DFT results

Ba2CaTe2 in P4/mbm
functional: r²SCAN+rVV10
cell volume per atom: 38.1 A^3/atom

rock salt NbC
functional: PBE0
cell volume per atom: 11.0 A^3/atom
observed: volume = 11.16 Å³/atom (diffraction)

Pt₈Al in I4/mmm, #139, -2% uniaxial strain along [001]
functional: OFR2
cell volume per atom: 14.8 A^3/atom

KCdZn2(BO3)2F in P-31c
functional: r2SCAN
cell volume per atom: 12.7 A^3/atom
observed: volume = 12.81 Å³/atom (295 K, diffraction)